InO4Rh (P2_1/c, #14) was studied in PBEsol, where its V/N equals 11.5 A^3/atom.
Within r2SCAN+rVV10, Cs2PaRbSe4 (P2/m, #10) is found to have a V/N of 36.9 A^3/atom.
Li2In2SiSe6 (Cc) was studied in revPBE+D3, where its V/N equals 23.7 A^3/atom. Experiment gives it a volume of 25.07 Å³/atom (296 K, diffraction).
Within HSE12s, As2EuMn2 (P-3m1, #164) (remark: not the ground state; doubtful) is found to have a V/N of 24.6 A^3/atom.
H-phase AlNTi2 was studied in r²SCAN, where its V/N equals 13.1 A^3/atom.
Within r2SCAN+rVV10, ZrNiGa (P-62m) is found to have a V/N of 15.4 A^3/atom.
AsGa4NSb2 (P3m1, #156) was studied in PET-OMat-S (machine-learned potential), where its V/N equals 23.7 A^3/atom.
h-magnesium oxide was studied in PET-OMat-S (machine-learned potential), where its V/N equals 11.4 A^3/atom. Experimentally, MgO (Fm-3m) has a volume of 9.28 Å³/atom (77 K, diffraction).
AgBr4LiZn (I-4, #82) was studied in SevenNet-l3i5 (machine-learned potential), where its V/N equals 30.2 A^3/atom.
Within PBEsol, Al2Cu2Se3Te (C2, #5) is found to have a V/N of 22.6 A^3/atom.
AtCl2I (P-1, #2) was studied in r2SCAN+D3(BJ), where its V/N equals 35.6 A^3/atom.
Within HSE06, BeCl5CsMg (P1, #1) is found to have a V/N of 30.8 A^3/atom.
Within r2SCAN+rVV10, K2Mn3Te4 (Ibam, #72) is found to have a V/N of 31.4 A^3/atom.
Within r²SCAN, Ba3Bi2O9Te (P-3c1, #165) is found to have a V/N of 16.5 A^3/atom. In the lab, it shows a volume of 16.41 Å³/atom (diffraction).
brannerite-type zinc metavanadate was studied in r²SCAN, where its V/N equals 11.1 A^3/atom. Experiment gives ZnV2O6 (C2) a volume of 11.07 Å³/atom (diffraction).
BaLaNbO6Zn (P1, #1) was studied in PBEsol, where its V/N equals 13.0 A^3/atom.